Computed values

compound	symmetry	system	experiment	theory	remark	result
V<sub>3</sub>Nb<sub>2</sub>Ge	R-3m	-	-	r2SCAN	-	colour CIELAB (L*) 82; colour CIELAB (a*) 0.00; colour CIELAB (b*) 6; colour CIELAB (C*) 6
V<sub>2</sub>Pt<sub>3</sub>S<sub>8</sub>	Pbam	-	-	r2SCAN	-	shear modulus 24.1 GPa; Young's modulus 59.9 GPa; Poisson ratio 0.24; density 6.26 g/cm³; hydrostatic bulk modulus 35.2 GPa; universal anisotropy index 2.8
NaTbSi2O6	P21/c	-	-	r2SCAN	4f levels left out	energy above hull 0.0 meV/atom; density 4.15 g/cm³
Rh2PdSi2	P4/mbm	-	-	r2SCAN	-	lattice constant a 6.921 Å; lattice constant c 2.787 Å; density 9.163 g/cm³; mean distance to the nearest neighbour 2.474 Å
Al<sub>6</sub>RuNi<sub>5</sub>	Cmmm	-	-	r2SCAN	-	colour CIELAB (L*) 72; colour CIELAB (a*) -2; colour CIELAB (b*) 4; colour CIELAB (C*) 4
MgCs<sub>2</sub>S<sub>2</sub>	Ibam	-	-	r2SCAN+rVV10	-	volume 32.9 Å³/atom
NbRb<sub>2</sub>I<sub>6</sub>	C2/m	-	-	r2SCAN+rVV10	-	sizes of spin moments (with spin-orbit coupling, Nb) 0.77 μB
La2Pt2O7	Fd-3m	-	-	HSE06	-	calculated band gap 2.50 eV
SnSrBa	Pnma	-	-	HSE06 + spin-orbit coupling	-	undoped conductivity over relaxation time (300 K) 0.0030 ×10¹⁸ per Ω m s; undoped conductivity over relaxation time (600 K) 0.21 ×10¹⁸ per Ω m s; undoped conductivity over relaxation time (900 K) 1.1 ×10¹⁸ per Ω m s
CdVBr<sub>4</sub>	C2/m	-	-	r2SCAN+D3(BJ)	-	lowest optical phonon at the zone centre (negative if imaginary) 62.86 cm⁻¹
Fe7O8	P-1	-	-	r2SCAN+U	-	elastic constant (C24) 1.4 GPa; elastic constant (C25) 5.9 GPa; elastic constant (C26) -2.7 GPa; elastic constant (C34) 5.5 GPa; elastic constant (C35) 9.9 GPa; elastic constant (C36) -0.5 GPa
CaSr<sub>2</sub>As<sub>2</sub>	Ibam	conduction electrons	-	r2SCAN + spin-orbit coupling	-	Seebeck coefficient at 300 K (doping 1e+18 per cm³) -352 μV/K; Seebeck coefficient at 300 K (doping 1e+19 per cm³) -193 μV/K; Seebeck coefficient at 300 K (doping 1e+20 per cm³) -116 μV/K; Seebeck coefficient at 300 K (doping 1e+21 per cm³) -58 μV/K
MgCr2Al10	Cmcm	-	-	r2SCAN	-	magnon bandwidth 338 meV
Nb2F5	Im-3m	neutral Nb vacancy, 42-atom cell, Nb-rich	-	r2SCAN	-	formation energy 4.43 eV
Ca3SiO	Imma	-1% uniaxial strain along [010]	unstrained Ca3SiO (Pnma): volume 20.98 Å³/atom (diffraction)	PET-OMat-S (machine-learned potential)	-	volume 21.0 Å³/atom
Ni<sub>9</sub>Hf<sub>2</sub>Ca	R-3m	-	-	r2SCAN	-	mean Bader charge (Ca) 1.32 e; mean Bader charge (Hf) 1.55 e; mean Bader charge (Ni) -0.49 e
ordered Mg<sub>0.75</sub>Hg<sub>0.25</sub>O	R-3m	-	-	MACE-MPA-0 (machine-learned potential)	-	volume 10.9 Å³/atom
YbB<sub>12</sub>	Fm-3m	-	-	r2SCAN	-	states at the Fermi level per eV per atom of its element (Yb 5d) 0.049; states at the Fermi level per eV per atom of its element (Yb 4f) 2.83; states at the Fermi level per eV per atom of its element (B 2p) 0.039
La<sub>2</sub>NI<sub>3</sub>	C2/m	-	-	r2SCAN+rVV10	-	mean Bader charge (La) 1.84 e; mean Bader charge (N) -1.72 e; mean Bader charge (I) -0.65 e
AgCu<sub>7</sub>	Fm-3m	neutral Cu-site vacancy (V<sub>Cu</sub>), lattice site 24d, (x, y, z) = (0, 0.25, 0.25), μ_Cu at the Cu-rich limit	-	r2SCAN	-	unrelaxed formation energy 1.03 eV; change of net moment 0.0 μB
PdTiTe<sub>4</sub>	P-3m1	neutral Te-on-Pd antisite defect (Te<sub>Pd</sub>), 24-site supercell, all Δμ = 0 relative to the elemental phases	-	r2SCAN	doubtful: it includes the strain energy of another functional's geometry	formation energy 2.11 eV
Zr<sub>4</sub>HfMg<sub>2</sub>	Cmmm	-	-	r2SCAN	-	quadrupole coupling size (Hf) 175 MHz; highest NQR line (Hf) 37.4 MHz
Ag(111)/single-layer GaTe	-	-	-	r2SCAN+rVV10	-	unrelaxed work of separation 0.631 J/m²; spacing 2.75 Å; work function of the contact 4.28 eV
BaAgLiSe2	Cmme	-	-	SevenNet-l3i5+D3(BJ) (machine-learned potential)	without LO-TO splitting	highest zone-center phonon 535 cm-1
monolayer HfSSe stacked on monolayer WSTe	-	-	-	r2SCAN+rVV10 with HSE06 band edges	unreliable, as it has next to no gap	electron barrier from the lower sheet into the upper -1.49 eV
RhCuO<sub>3</sub>	Cmmm	-	-	r2SCAN+U	-	field gradient Vzz (Rh) 5.83 ×10²¹ V/m²; field gradient's asymmetry (Rh) 0.26
CdIrTh<sub>2</sub>	Cmcm	-	-	r2SCAN	-	magnetic moment 0.00 μB/atom
Sc<sub>6</sub>C<sub>3</sub>N<sub>2</sub>	R-3m	-	-	PBEsol	-	shear modulus (Hill average) 44.31 GPa; Young's modulus (Hill average) 118.9 GPa; elastic constant C11 180.6 GPa; elastic constant C12 119.8 GPa; elastic constant C13 93.20 GPa; elastic constant C33 159.8 GPa
CdRb<sub>2</sub>Br<sub>2</sub>Cl<sub>2</sub>	I4/mmm	-	-	r2SCAN+rVV10 shifted to the HSE06 gap	-	onset of direct absorption at 1 per μm 4.39 eV; calculated onset above band gap 0.28 eV; onset of direct absorption at 10 per μm 5.22 eV; direct absorption at 589 nm 0.00 per μm; efficiency of an ideal solar cell 0.5 μm thick by direct absorption 0.0 %
ZrMg<sub>14</sub>Y	Pm	-	-	r2SCAN	-	mean Bader charge (Y) 0.95 e; mean Bader charge (Mg) 0.26 e; mean Bader charge (Zr) -4.59 e
GaP	-	S–S defect pair (S<sub>P</sub>–S<sub>P</sub>)	-	HSE06	the host may rearrange around S_P–S_P(0)	transition level above valence band (+2/0) 1.64 eV; transition level below conduction band (+2/0) 0.60 eV
Ni<sub>3</sub>PtFeMn	Pmmm	1/1 SL	-	PBEsol+DMFT	-	largest lasting moment of a d shell in the paramagnet 3.364 μB; largest instantaneous moment of a d shell 3.563 μB